* LiBa4Y2Cu5O14 (Fmm2): DFT-r2SCAN volume 13.2 Å³/atom
* Mg3Ru (P6_3/mmc): SOGGA volume 17.2 Å³/atom
* SrPd2SnAs (Fmm2): DFT-PBEsol volume 21.3 Å³/atom
* Ti4InN2S (P-6m2), +1.2% equibiaxial strain in (11-20): PET-OMat-S (machine-learned potential) volume 13.7 Å³/atom
* TaPdTe4 (Cm): r2SCAN+rVV10 volume 26.7 Å³/atom
* MgBeZnSe3 (P3m1): PBEsol+D3(BJ) volume 21.0 Å³/atom
* B11 ZrAg: PBE0 volume 20.1 Å³/atom; vs measured: volume = 19.85 Å³/atom (diffraction)
* AlSe2 (P1): r2SCAN+D3(BJ) volume 24.7 Å³/atom
* Pr2Pd2Ag (P4/mbm): DFT-r2SCAN volume 23.6 Å³/atom
* MoW2N6 (C222), under an applied pressure of 1 GPa: DFT-r2SCAN volume 20.5 Å³/atom
* LaCoAl6 (P4/mmm): DFT-PBEsol volume 18.2 Å³/atom
* MgZnO2 (P4/nmm), at 8 GPa: DFT-r2SCAN volume 9.1 Å³/atom
* Ra2SrN2 (P-3m1): r2SCAN+rVV10 volume 26.9 Å³/atom
* ZrNiAl3 (Pnma): DFT-r2SCAN volume 15.8 Å³/atom
* YPdHg (P-62m): DFT-r2SCAN volume 21.5 Å³/atom
* strontium tantalum oxynitride (SrTaO2N) (C222_1): DFT-r2SCAN volume 13.1 Å³/atom
* Bi7Cu8GeS16 (Pm): DFT-r2SCAN volume 21.6 Å³/atom
* ScPdSn (P6_3mc): DFT-r2SCAN volume 20.0 Å³/atom
* In3Bi2 (C2/c): r2SCAN+rVV10 volume 30.7 Å³/atom
* CaCu2Si (R-3m): DFT-r2SCAN volume 17.9 Å³/atom
* CaCu3Cr2Sb2O12 (Pn-3): r2SCAN+U volume 10.4 Å³/atom
* Ti2PdAu6 (C2/m): DFT-r2SCAN volume 16.8 Å³/atom
* TaMoN (P4/nmm), under an applied pressure of 1.5 GPa: PET-OMat-S (machine-learned potential) volume 12.5 Å³/atom; vs measured: TaMoN (P4/nmm) at ambient pressure: volume = 12.34 Å³/atom (diffraction)
* U4Tc7Ge6 (Im-3m): DFT-r2SCAN volume 16.9 Å³/atom